Task: estimate the r²SCAN+rVV10 result for amorphous Zn18Ge5Te77 oxide (remark: a learned potential made the glass).
Answer: density 5.45 g/cm³

Task: estimate the r2SCAN result for Sc8Se3S4 (#12).
Answer: C_abs/V of a small sphere in water (400–700 nm) 41 μm²/μm³ and C_abs/V of a small sphere in water (700–1350 nm) 6.9 μm²/μm³

Q: What does r2SCAN give for Re2N (#194)?
A: The compression modulus is 420 GPa.
Experimentally, it has a bulk modulus of 401 GPa (powder, experimental bulk modulus from cited work).

Q: What does r2SCAN give for Ni6As7 (#187)?
A: The ΔE_f is -0.26 eV/atom.

Q: What does HSE06 give for RbNaTeF6 (P312)?
A: The calculated band-gap energy is 5.29 eV.

Q: What does r2SCAN give for Pd8CaSr3 (#160) (remark: metallic, and in good metals electrons carry most of the heat)?
A: The B/G is 2.64, the speed of longitudinal sound waves is 4.19 km/s, the transverse wave speed c_T is 2.10 km/s, the mean sound velocity v_m is 2.36 km/s, the Debye temp. is 259 K and the minimum lattice thermal conductivity κ_min is 0.64 W/m·K.

Q: What does r2SCAN give for CaNa6Cl8 (#225)?
A: The compression modulus is 22 GPa.

Task: estimate the r2SCAN result for AlAu7Ag4 (#164).
Answer: C_abs/V of a small sphere in water (400–700 nm) 31 μm²/μm³ and C_abs/V of a small sphere in water (700–1350 nm) 1.7 μm²/μm³

Q: What does r2SCAN give for InTi2B6 (#166) (remark: without LO-TO splitting)?
A: The highest-frequency Γ mode without LO–TO splitting is 889 cm^-1.

Q: What does HSE12 give for VW3 (P4/mmm)?
A: The N(E) within ~0.2 eV of E_F is 0.272 states/eV per atom, the ⟨v_F⟩ is 8.313 10⁵ m/s, the Voigt–Reuss–Hill shear modulus is 131.2 GPa, the Hill Young's modulus E_H is 344.9 GPa, the C11 is 477.7 GPa and the C12 is 258.1 GPa.

Task: estimate the r²SCAN+rVV10 result for Im-3m W(110) on P-4m2 InGaSb2(100) [zincblende (110)].
Answer: minimum atom–atom distance between film and substrate 2.53 Å and interface dipole 0.78 eV

Q: What does r2SCAN give for Ti3ZrN (#221)?
A: The unscreened Drude ħω_p is 4.08 eV, the lowest plasmon frequency is 12.95 eV, the opaque-surface solar absorptance α_sol is 41 %, the fraction of daylight transmitted by a 10-nm-thick film is 20 % and the mean interband ε″ (800–2500 nm) is 36.

Task: estimate the r²SCAN + SOC result for conduction electrons in spinel Sc2MgSe4.
Answer: maximum S²σ/τ at 300 K 7.6 ×10¹⁰ W/(m K² s), maximum S²σ/τ at 600 K 25 ×10¹⁰ W/(m K² s) and maximum S²σ/τ at 900 K 44 ×10¹⁰ W/(m K² s)

Task: estimate the r2SCAN result for Cu2La2Ba4O9 (#118).
Answer: ΔE_f -2.63 eV/atom

Q: What does r2SCAN give for SrCoGa6 (P4/mmm)?
A: The magnetic moment is 0.00 μB/atom.

Q: What does r2SCAN give for GaMg4Ca (#51)?
A: The Ca 3d partial density of states at the Fermi level per eV per Ca atom is 0.55, the Ga 4s partial density of states at the Fermi level per eV per Ga atom is 0.043 and the Ga 4p partial density of states at the Fermi level per eV per Ga atom is 0.36.